Mn2CoSn [F-43m], (111) in-plane biaxial strain of -1%
functional: SCAN
remark: doubtful: the run may have ended in a false, metastable or unconverged electronic or spin state
net magnetic moment μ: 2.2 μB per atom
measured: unstrained Mn2CoSn (F-43m): saturation moment per atom = 0.745 μB (polycrystal, 5 K, SQUID)

CrMnB8 [P21212]
functional: r2SCAN
net magnetic moment μ: 0.0 μB per atom

MoSbO5 [P-1]
functional: HSE06+D3
remark: the magnetic order is undecided
net magnetic moment μ: 0.0 μB per atom

TlPuSe2 [R-3m]
functional: r²SCAN+rVV10
net magnetic moment μ: 0.0 μB per atom

ZrSnO3 [P21/c]
functional: r²SCAN+rVV10
net magnetic moment μ: 0.0 μB per atom

CoNb3Te6 [P6322]
functional: r2SCAN
net magnetic moment μ: 0.0 μB per atom

Hf2TaSe6 [P-31m]
functional: r²SCAN+D4
net magnetic moment μ: 0.0 μB per atom

NaBaBS3 [P21/c]
functional: r²SCAN+rVV10
net magnetic moment μ: 0.0 μB per atom